{"compound": "Fe₄PrP₁₂", "space_group": "Im-3", "method": "r²SCAN+rVV10", "remark": "4f moments left out", "spin moment per Fe atom [μB]": 0.00}
{"compound": "L12 Ni₃Fe", "method": "r²SCAN0", "spin moment per Fe atom [μB]": 3.63, "spin moment per Ni atom [μB]": 1.03, "experiment": "ordered moment 2.97 μB (Cu3Au type, for Fe, ordered, neutron diffraction), ordered moment 0.65 μB (for Ni, neutron diffraction)"}